First-principles data

Formula	Space group	Case	Functional	Remark	Calculated band gap [eV]	measured
In2Cd8Tl3Te5F11	#115	-	HSE06	-	1.4	-
SnK2Te5	#140	-	HSE06	-	1.1	-
CdMgCs2P2	#115	-	PBEsol+D3	-	0.8	-
NpMgLi2S4	#10	-	r2SCAN	-	1.2	-
BiLaO4	#15	+0.5% uniaxial strain along [010]	HSE06	-	2.6	-
ReSc3B7	#63	-	r2SCAN	-	0.0	-
Ni6ErGe4	#187	-	r2SCAN	4f levels left out	0.0	-
PdS2F2	#2	-	rev-vdW-DF2	-	0.5	-
L12 Pt3Sn	Pm-3m	+2% biaxial strain in the (001) plane, other dimensions held	r2SCAN	-	0.0	-
CdAl2S4	I4/m	-	mBEEF	-	2.6	CdAl2S4 (I-4): band gap 3.82 eV (single crystal, 295 K, transmittance and reflectance)
SiS	#62	-	HSE06	-	0.0	-
Ga2SeS	#160	-	r2SCAN+D3(BJ)	-	1.7	-
HfSiO4	#65	-	AM05	-	1.8	HfSiO4 (amorphous): band gap 6.0 eV
HfMnRhNi	F-43m	-	r2SCAN	-	0.0	-
Pb4Ni3	#12	-	PBEsol+DMFT	-	0.0	-
K2Np3O14Te2	#2	-	r2SCAN	-	1.1	-
CsNpBr6	R-3m	-	HSE06	-	1.5	-
EuLiAs	#62	-	HSE06	-	0.5	-
Zn3CuLuCaAs4	#156	-	HSE06	-	0.7	-
Ti3O7H2	#12	on the r2SCAN+rVV10 structure	r2SCAN0	-	5.8	Ti3O7H2 (layered trititanate, C2/m): band gap 3.65 eV (nanostructure, UV-vis diffuse reflectance)
Cu2MgF6	#162	-	PBEsol+DMFT	-	6.6	-
HgRbCsGeSe4	#82	-	r2SCAN+D3(BJ)	-	1.4	-
Pt3Mn	#123	-	v2-sregTM	-	0.0	-
MgSiAsP	I212121	-	HSE06	-	1.9	-
ScMn2Tl3Se6	#12	-	HSE06	-	0.0	-
In4RuFe3Sc4	#44	-	BEEF-vdW	-	0.0	-
SnSc2MgN4	#121	-	LDA	-	2.1	-
Sn2Mg	#12	-	HISS	-	0.0	-
CrSr2SbO6	#12	-	r2SCAN+U	-	2.1	-
SiTeS	#24	-	LDA	-	0.7	-
ScVAu4	P4/mmm	-	r2SCAN	-	0.0	-
CrP2	P-6m2	-	r2SCAN	-	0.2	-